* Ca₃Zn₂Ga₄ (C2/m): r2SCAN E_hull 17 meV/atom, energy of cohesion 2.79 eV atom⁻¹, DOS at the Fermi level 0.32 per eV per atom, bare electronic specific heat coefficient γ 6.84 mJ/(mol K²), density 4.56 g/cm3
* K2AgMnBr6 (P21/c): r2SCAN+U+rVV10 E_hull 16 meV/atom, DOS at the Fermi level 0.17 per eV per atom, bare electronic specific heat coefficient γ 4.0 mJ/(mol K²), density 4.18 g/cm3
* Ta₃Nb₂Al₆ (Cmmm): PBEsol+DMFT γ_el 11.09 mJ/(mol K²)
* NaLa₆OsI₁₂ (R3̄): r2SCAN+rVV10 isochoric heat capacity C_V at T = 50 K 310 J/(mol K), isochoric heat capacity C_V at T = 100 K 432 J/(mol K), isochoric heat capacity C_V at T = 200 K 480 J/(mol K), isochoric heat capacity C_V at T = 298 K 490 J/(mol K), isochoric heat capacity C_V at T = 600 K 496 J/(mol K), isochoric heat capacity C_V at T = 1000 K 498 J/(mol K)
* PtIn6Ge2O9 (Fm-3m): r2SCAN volume V at room temperature 14.48 A^3/atom, theoretical density at a temperature of 300 K 7.48 g/cm3, B_static 140 GPa, bulk modulus K at T = 0 K 136 GPa, bulk modulus K at room temperature 133 GPa, isobaric heat capacity at room temperature 373 J/(mol K) [measured: volume = 14.14 Å³/atom (293 K, diffraction)]
* LuRhH₆ (R3̄m): r2SCAN softest optical mode frequency at q = 0 (negative if unstable) 71.10 cm⁻¹, linear CTE α_avg (300 K) 20.72 ×10⁻⁶ K⁻¹, linear thermal expansion coefficient perpendicular to the c axis at room temperature 41.81 ×10⁻⁶ K⁻¹, c-axis coefficient of thermal expansion (CTE) at room temperature -21.45 ×10⁻⁶ K⁻¹, Grüneisen coefficient at a temperature of 300 K 2.190, heat capacity at room temperature under constant pressure 97.36 J/(mol K)
* MnFe₅Ni (R3m): PBEsol+DMFT γ_el 65.184 mJ/(mol K²)
* ZrTi₂Ga (P2/m): r2SCAN E_hull 94 meV/atom, energy of cohesion 4.78 eV atom⁻¹, DOS at the Fermi level 0.84 per eV per atom, bare electronic specific heat coefficient γ 7.96 mJ/(mol K²), density 5.92 g/cm3
* marcasite-type iron diselenide (FeSe2) (Pnnm), at 2 GPa: r2SCAN softest optical mode frequency at q = 0 (negative if unstable) 153.8 cm⁻¹, linear CTE α_avg (300 K) 8.349 ×10⁻⁶ K⁻¹, Grüneisen coefficient at a temperature of 300 K 1.473, heat capacity at room temperature under constant pressure 68.22 J/(mol K), third-law entropy at 298.15 K 76.05 J/(mol K) [measured: FeSe2 (Pnnm) at ambient pressure: heat capacity = 72.9 J/(mol K) (298 K), standard entropy = 86.79 J/(mol K) (298.15 K, quoted from a thermodynamic data assessment)]
* SmNi₂Sb₂ (P4/nmm): r2SCAN (remark: 4f levels left out) E_hull 26 meV/atom, DOS at the Fermi level 0.39 per eV per atom, bare electronic specific heat coefficient γ 4.65 mJ/(mol K²), density 8.72 g/cm3, ΔE_f with SOC -0.657 eV atom⁻¹
* Ti₁₀Ge₃As₃ (P6̄2m): r2SCAN, harmonic ratio of the frequencies just above and just below the lowest phonon gap in r2SCAN (1 for a gapless spectrum) 1, phonon zero-point energy computed with the r2SCAN functional 39.8 meV/atom, S_vib(298 K, r2SCAN) 434 J/(mol K)
* Sr₂SnBi₄ (P4̄m2): r2SCAN+rVV10 E_hull 80 meV/atom, energy of cohesion 3.05 eV atom⁻¹, DOS at the Fermi level 0.29 per eV per atom, bare electronic specific heat coefficient γ 4.69 mJ/(mol K²), density 7.80 g/cm3, ΔE_f with SOC -0.556 eV atom⁻¹
* Ni₂Se (Cmcm), +2% uniaxial strain along [001]: PBEsol+DMFT γ_el 13.128 mJ/(mol K²)
* Co₄Al₃Si (P4/mmm): r2SCAN E_hull 13 meV/atom, energy of cohesion 4.81 eV atom⁻¹, DOS at the Fermi level 0.29 per eV per atom, bare electronic specific heat coefficient γ 5.52 mJ/(mol K²), density 6.45 g/cm3
* NbAu (Cmme): PET-OMAD-S (machine-learned potential) softest optical mode frequency at q = 0 (negative if unstable) 40.79 cm⁻¹, linear CTE α_avg (300 K) 11.39 ×10⁻⁶ K⁻¹, Grüneisen coefficient at a temperature of 300 K 2.456, heat capacity at room temperature under constant pressure 49.32 J/(mol K), third-law entropy at 298.15 K 80.36 J/(mol K)
* Ca2RhPt3Ga4 (P-4m2): r2SCAN E_hull 0.0 meV/atom, energy of cohesion 4.74 eV atom⁻¹, DOS at the Fermi level 0.36 per eV per atom, bare electronic specific heat coefficient γ 8.4 mJ/(mol K²), density 9.39 g/cm3, ΔE_f with SOC -0.920 eV atom⁻¹
* NiIr₂Cu (I4̄m2): r2SCAN E_hull 68 meV/atom, energy of cohesion 5.64 eV atom⁻¹, DOS at the Fermi level 0.92 per eV per atom, bare electronic specific heat coefficient γ 8.64 mJ/(mol K²), density 16.62 g/cm3, ΔE_f with SOC 0.045 eV atom⁻¹
* Ba₄CaInAl₅ (P6̄m2): r2SCAN E_hull 7 meV/atom, energy of cohesion 3.14 eV atom⁻¹, DOS at the Fermi level 0.58 per eV per atom, bare electronic specific heat coefficient γ 15.2 mJ/(mol K²), density 4.04 g/cm3
* double perovskite LiNd₂OsO₆: r2SCAN S_vib(50 K) 16 J/(mol K), S_vib(100 K) 55 J/(mol K), S_vib(200 K) 138 J/(mol K), S_vib(298 K) 209 J/(mol K), S_vib(600 K) 362 J/(mol K), S_vib(1000 K) 484 J/(mol K)
* MgAgAuAl (F-43m): r2SCAN E_hull 49 meV/atom, energy of cohesion 3.25 eV atom⁻¹, DOS at the Fermi level 0.22 per eV per atom, bare electronic specific heat coefficient γ 2.08 mJ/(mol K²), density 8.88 g/cm3, ΔE_f with SOC -0.364 eV atom⁻¹
* rhodium metal (Rh) (P6₃/mmc), +1% biaxial strain in the (0001) plane: PBEsol+DMFT γ_el 4.130 mJ/(mol K²) [measured: unstrained Rh (fcc, Fm-3m): Sommerfeld coefficient = 4.9 mJ/(mol K²)]
* La2NiPtZn4 (Amm2): r2SCAN E_hull 21 meV/atom, energy of cohesion 3.59 eV atom⁻¹, DOS at the Fermi level 0.42 per eV per atom, bare electronic specific heat coefficient γ 8.00 mJ/(mol K²), density 8.50 g/cm3, ΔE_f with SOC -0.574 eV atom⁻¹
* BaMn3As3 (P63/m), (10-10) surface, 15.0 Å film: PBEsol+DMFT γ_el 51.394 mJ/(mol K²)
* ordered LaPd₂In₀.₅Al₁.₅ (P4̄m2): r2SCAN E_hull 43 meV/atom, energy of cohesion 4.60 eV atom⁻¹, DOS at the Fermi level 0.67 per eV per atom, bare electronic specific heat coefficient γ 7.85 mJ/(mol K²), density 7.29 g/cm3
* Ti₂Si (P6̄2m): PBEsol+DMFT γ_el 3.972 mJ/(mol K²)
* LiCeCd₆ (P4/mmm): r2SCAN E_hull 25 meV/atom, energy of cohesion 1.73 eV atom⁻¹, DOS at the Fermi level 0.37 per eV per atom, bare electronic specific heat coefficient γ 6.96 mJ/(mol K²), density 7.61 g/cm3
* Sr₄SiSe₂ (I4̄2d): PET-MAD, harmonic, on a structure that the potential relaxed and DFT didn't MLIP ratio of the top to the bottom of the first phonon gap (1 if gapless) 1.07, zero-point energy from a machine-learned potential 22.0 meV/atom, vibrational entropy at 298 K from a machine-learning potential 294.0 J/(mol K)
* Hf2Cu (C2/m): r2SCAN E_hull 72 meV/atom, energy of cohesion 5.62 eV atom⁻¹, DOS at the Fermi level 0.81 per eV per atom, bare electronic specific heat coefficient γ 5.76 mJ/(mol K²), density 12.42 g/cm3, ΔE_f with SOC -0.086 eV atom⁻¹
* amorphous Ta71Ni18Ti11: r2SCAN (remark: a learned potential made the glass) DOS at the Fermi level 0.87 per eV per atom, γ_band 2.5 ×10⁻⁴ k_B/K per atom
* non-crystalline SiC₂.₅₆₅N₀.₇₈₃ (2.581 g/cm3): r2SCAN+rVV10 (remark: a learned potential made the glass) S_vib(300 K) 0.978 k_B per atom, ZPVE 132 meV/atom
* Ca₂Pt₄AlSi₃ (P4̄m2): r2SCAN E_hull 0.0 meV/atom, energy of cohesion 5.50 eV atom⁻¹, DOS at the Fermi level 0.51 per eV per atom, bare electronic specific heat coefficient γ 11.9 mJ/(mol K²), density 9.18 g/cm3, ΔE_f with SOC -1.041 eV atom⁻¹
* BGO (Bi4Ge3O12) (I4̄3d): r2SCAN volume V at room temperature 15.57 A^3/atom, theoretical density at a temperature of 300 K 6.99 g/cm3, B_static 58 GPa, bulk modulus K at T = 0 K 56 GPa, bulk modulus K at room temperature 54 GPa, isobaric heat capacity at room temperature 372 J/(mol K) [measured: volume = 15.34 Å³/atom (diffraction), density = 7.13 g/cm³ (undoped), heat capacity = 374 J/(mol K) (eulytine, single crystal, 300 K)]